Task: estimate the rVV10 result for Hf2TaSe4Te2 (P3m1, No. 156) (+1% [1-100] uniaxial strain).
Answer: volume 27 Å³ per atom

Q: What does B3LYP give for monoclinic chlorate of potash (P2_1/m, No. 11)?
A: The volume is 19 Å³ per atom.
Experimentally, it has a volume of 17.05 Å³/atom (diffraction).

Q: What does HISS give for SrCuIn (C2/m, No. 12)?
A: The volume is 26 Å³ per atom.

Task: estimate the r²SCAN result for Ti4Mn3Cu (Pmmm, No. 47).
Answer: volume 14 Å³ per atom

Q: What does GGA-PBEsol give for Cu2HgAl2S5 (P1) (Cm order with 68% unlike pairs)?
A: The volume is 19 Å³ per atom.

Task: estimate the r²SCAN result for Sc6Ru5In (Immm, No. 71).
Answer: volume 17 Å³ per atom

Task: estimate the PET-OMAD-S (machine-learned potential) result for MgTaNi2 (P4/mmm).
Answer: volume 15 Å³ per atom

Task: estimate the r²SCAN result for Sc2Cr4Ga3C3 (C2/c).
Answer: volume 13 Å³ per atom

Q: What does r2SCAN+rVV10 give for Li2TaBiO6 (R3) (+1% biaxial strain in the (0001) plane)?
A: The volume is 11 Å³ per atom.

Task: estimate the HSE result for Hg2Cd3S3Se2 (Imm2, No. 44).
Answer: volume 27 Å³ per atom

Q: What does HISS give for Cu2HgSnS2TeSe (Cm, No. 8)?
A: The volume is 24 Å³ per atom.

Q: What does r²SCAN give for La5Ni2Cu (I4/mcm)?
A: The volume is 26 Å³ per atom.

Q: What does r²SCAN give for Ba2PtZn (Amm2, No. 38)?
A: The volume is 33 Å³ per atom.

Task: estimate the r²SCAN result for Hf2MnCo3 (R-3m) (-0.5% biaxial strain in the (0001) plane) (remark: doubtful).
Answer: volume 14 Å³ per atom

Q: What does r2SCAN+rVV10 give for CuSn2As3 (Imm2, No. 44) (spin polarisation off)?
A: The volume is 25 Å³ per atom.

Task: estimate the DFT-LDA result for LiCa4B3N6 (Im-3m).
Answer: volume 12 Å³ per atom
In the lab, it shows a volume of 12.86 Å³/atom (diffraction).

Task: estimate the r2SCAN+rVV10 result for Rb2TcIBr5 (I4mm, No. 107).
Answer: volume 33 Å³ per atom

Task: estimate the Stillinger-Weber (force field) result for Cd4SSe3 (Cm, No. 8).
Answer: volume 27 Å³ per atom

Task: estimate the MACE-MPA-0+D3(BJ) (machine-learned potential) result for LiZnBO3 (P-1, No. 2).
Answer: volume 10 Å³ per atom

Task: estimate the r²SCAN result for Gd2CuGa3 (P3m1, No. 156).
Answer: volume 20 Å³ per atom

Q: What does r²SCAN give for NaCuO2 (sodium cuprate(III)) (C2/m, No. 12)?
A: The volume is 11 Å³ per atom.
Experiment gives NaCuO2 (C2/m) a volume of 11.45 Å³/atom (diffraction).

Task: estimate the r2SCAN+rVV10 result for C22H36CoN6O12 (P-1, No. 2).
Answer: volume 8 Å³ per atom

Task: estimate the r2SCAN+rVV10 result for KTlCaBr6 (P-31c).
Answer: volume 35 Å³ per atom

Task: estimate the HSE result for wurtzite-stannite Cu2HgGeS4 (Pmn2_1, No. 31) ((010) in-plane biaxial strain of +0.75%).
Answer: volume 20 Å³ per atom
In the lab, unstrained Cu2HgGeS4 (I-42m) shows a volume of 19.84 Å³/atom (diffraction).